Computed values

Task: estimate the PBEsol result for Zr_Hf in Hf4Mn in I4/m (site fraction 1/20).
Answer: mean density of states in a window of roughly ±0.4 eV centred on EF 1.040 states/eV per atom

In the lab, Lu2V2O7 (Fd-3m) shows an ordered moment of 0.95 μB (powder, for V, 5 K, SQUID saturation moment per V).
Task: estimate the r2SCAN result for pyrochlore Lu2V2O7.
Answer: mean density of states in a window of roughly ±0.4 eV centred on EF 0.226 states/eV per atom, spin polarization P close to the Fermi level 99.98 % and largest local magnetic moment (spin contribution) 1.012 μB

Task: estimate the PBEsol result for neutral V_N (next to 3 Cr and 3 W) in W2MoCrN4 in P-6m2 (cell size N_atoms = 32).
Answer: mean density of states in a window of roughly ±0.4 eV centred on EF 0.457 states/eV per atom

Q: What does PBEsol give for Fe_Ni (site 1 of 2) in TiCoNi6 in P4/mmm (site fraction 1/24)?
A: The mean density of states in a window of roughly ±0.4 eV centred on EF is 1.098 states/eV per atom, the spin polarization P close to the Fermi level is -55.49 %, the total spin moment ms of the cell is 16.38 μB and the largest local magnetic moment (spin contribution) is 2.077 μB.

Q: What does HSE06 give for Al_In in WIr2In in P4/mmm (site fraction 1/8)?
A: The mean density of states in a window of roughly ±0.4 eV centred on EF is 0.361 states/eV per atom.

Q: What does r2SCAN+SOC give for BaPt2CuAu2 in Cccm?
A: The mean density of states in a window of roughly ±0.4 eV centred on EF is 0.402 states/eV per atom and the enthalpy of mixing ΔH_mix from the P6/mmm end members BaPt2Au3 and BaPt2Cu3 is -14.75 meV/atom.

Task: estimate the PBEsol result for a neutral Zn vacancy (4-fold site) in Ba2MgZn3Al4 in P-4m2 (30-atom cell).
Answer: mean density of states in a window of roughly ±0.4 eV centred on EF 0.525 states/eV per atom

Task: estimate the r2SCAN-L result for Na substituting for Ta (6-fold site) in TaN in P-62m (1 in 18).
Answer: mean density of states in a window of roughly ±0.4 eV centred on EF 0.174 states/eV per atom